HSE06 predicts that the (001) surface of SrMg2O3 in Immm (ending in Mg over O, from the bulk band edges) has a surface ionisation energy of 5.29 eV.
r²SCAN with spin-orbit coupling, by independent particles and with the shift to HSE06's gap gives InS in P63/mmc (gap: HSE06, wavelength: 589, thickness: 500) a polarization anisotropy of the absorption onset with spin-orbit coupling of 1.31 eV, an absorption coefficient at 589 nm with SOC of 2.09 per μm, an upper limit of solar power conversion efficiency (PCE) for a 500 nm film with SOC included of 24.2 % and an IPA optical dielectric constant including spin-orbit interaction of 6.49.
PET-OMat-S (machine-learned potential) predicts that Ta2Mo9 in #12 (remark: without LO-TO splitting) has a highest optical phonon frequency at Γ of 252 cm-1.
r²SCAN+rVV10 predicts that B8P4Br6 in P-1 has an average net Bader charge per B atom of 0.47 e, an average net Bader charge per P atom of -0.04 e and an average net Bader charge per Br atom of -0.60 e.
TPSSh gives InSH in #6 a computed lowest direct band-gap energy E_dir of 2.497 eV.
B3PW91 predicts that N in #2 (pressurized to 1 GPa) has a computed bandgap energy of 8.76 eV. Measurements on N2 (Pa-3) find an optical gap of 8.5 eV (film, 6 K, VUV absorption).
r²SCAN+rVV10 predicts that Ba2YS3 in P-3m1 has a bulk modulus of 62 GPa.
r²SCAN predicts that KNaIrF6 in #149 has a saturation magnetization of 0.076 T.
SCAN+rVV10 gives Ga2TeSe4 in I4/m a computed lowest direct band-gap energy E_dir of 1.998 eV.
r²SCAN predicts that NdGa3(BO3)4 in R32 has a maximum phonon frequency of 1446 cm-1, a zone-center wavenumber νLO of the highest longitudinal mode of 1446 cm-1, an average phonon frequency of 538 cm-1, a Debye temperature θD from the average phonon frequency of 1031 K, a widest gap in the phonon density of states of 181 cm-1 and an energy of zero-point lattice vibrations of 100.0 meV atom⁻¹.
r²SCAN+rVV10 gives K2Sc2NpSe6 in C2/m an EFG Vzz (K) of -1.64 ×10²¹ V/m², a ηQ(K) of 0.05, a K NQCC (absolute value) of 2.39 MHz, a frequency of the uppermost K NQR line of 1.20 MHz, an EFG Vzz (Sc) of -0.102 ×10²¹ V/m² and a ηQ(Sc) of 0.80.
r²SCAN+rVV10 predicts that Pnma Sn2S3(001) on P42/mnm SnO2(110) has a work of separation W_sep of 0.47 J/m², a minimum atom–atom distance between film and substrate of 2.18 Å and a dipole potential step across the interface of -0.82 eV.
r²SCAN+rVV10 gives K2Nd18Te21 in #147 a G of 27 GPa and a tensile modulus of 69 GPa.
r²SCAN predicts that Sc3CoAl3Si2 in P-62m has a maximum ρλ over the transport axes of 29.4 ×10⁻¹⁶ Ω m².
r²SCAN+rVV10 gives BaGeSb in #187 a Sb 5s orbital occupancy per atom of 1.7, a Sb 5s-band center vs. EF (occupied states) of -9.35 eV, a Sb 5p orbital occupancy per atom of 3.8 and a Sb 5p-band center vs. EF (occupied states) of -2.91 eV.
isotropic Eliashberg theory in r²SCAN predicts that Ca2Pd4As3 in #119 has an isotropic Migdal–Eliashberg critical temperature of 1.1 K.
r²SCAN+rVV10 predicts that Li2Cd3GeTe3Se2S in #1 has a ρ of 5.10 g/cm3, a decomposition energy ΔEd (compound minus competing phases) of 32 meV atom⁻¹ and an E_coh of 2.98 eV atom⁻¹.
r²SCAN+U predicts that the (101) surface of CaFeO2 in P-421m (ending in O over Fe, from the bulk band edges) has a surface ionisation energy of 4.80 eV.
r²SCAN+U shifted to the HSE06 gap gives FeGeMoO6 in #102 an ordinary index no at 589 nm (E ⊥ c) of 2.69 and a n (E ∥ c, λ = 589 nm) of 2.83.
r²SCAN gives MnPtAuZn in #119 a Mn 3d orbital occupancy per atom of 5.5, a Mn 3d-band center vs. EF (occupied states) of -3.45 eV, a Pt 5d orbital occupancy per atom of 9.3, a Pt 5d-band center vs. EF (occupied states) of -3.49 eV, an Au 5d orbital occupancy per atom of 9.7 and an Au 5d-band center vs. EF (occupied states) of -5.39 eV.
rVV10 predicts that a sheet of TaMoS4 in Pc (1 layer) has a cleaving energy of 0.48 J/m².
r²SCAN gives TiAlGe in #65 a ρ of 5.18 g/cm3, an E_coh of 4.40 eV atom⁻¹ and a DOS at EF of 0.56 per eV per atom.
r²SCAN gives PtAu2 in #12 (under uniaxial strain of -1.2% in the [100] direction) a softest optical mode frequency at q = 0 (negative if unstable) of 72.23 cm-1.
r²SCAN predicts that Sc2MgCu in #123 has a DOS at EF of 0.60 per eV per atom.
mBEEF predicts that Ti3Ir2Pt in #123 (biaxially strained by +1.2% in the (001) plane) has a computed bandgap energy of 0.00 eV.
r²SCAN+rVV10 predicts that Rh3Au2Bi8 in Cmmm has an average net Bader charge per Rh atom of -0.55 e, an average net Bader charge per Au atom of -0.60 e and an average net Bader charge per Bi atom of 0.36 e.
r²SCAN+rVV10 gives RbKTl2Te2 in #164 a Tl 6p orbital occupancy per atom of 1.3, a Te 5s orbital occupancy per atom of 1.8, a barycentre of the filled part of the Te 5s band referenced to the valence band edge Ev of -10.30 eV, a Te 5p orbital occupancy per atom of 4.7 and a barycentre of the filled part of the Te 5p band referenced to the valence band edge Ev of -1.69 eV.
r²SCAN+U predicts that Ba7Ca2Mn3Cr2O20 in C2/m has an average net Bader charge per Ba atom of 1.60 e, an average net Bader charge per Ca atom of 1.55 e, an average net Bader charge per Mn atom of 1.95 e, an average net Bader charge per Cr atom of 2.07 e and an average net Bader charge per O atom of -1.22 e.
r²SCAN gives a (001)-oriented surface of LaAuZn3 in #63 (terminated by 2 Zn, with LaAuZn beneath) an electron work function of 4.01 eV.
r²SCAN gives CaPdTeO6 in #163 a net magnetization of 0.00 μ_B/atom.
r²SCAN with HSE06 band edges gives Er incorporated on the Zn sublattice in Zn3BeS4 in #121 (Wyckoff position 2a (0, 0, 0)) (remark: 4f levels left out) a donor level (+1/0) above Ev of 3.35 eV and a donor level (+1/0) below Ec of 0.65 eV.
r²SCAN+rVV10 with HSE06 band edges gives Cr incorporated on the Cu sublattice in SrCuSb in #194 (under the most favorable growth conditions for the defect) a defect formation energy ΔHD,q (q = +1, EF = EV) of 1.27 eV and a defect formation energy ΔHD,q (q = 0, EF = EV) of 0.74 eV.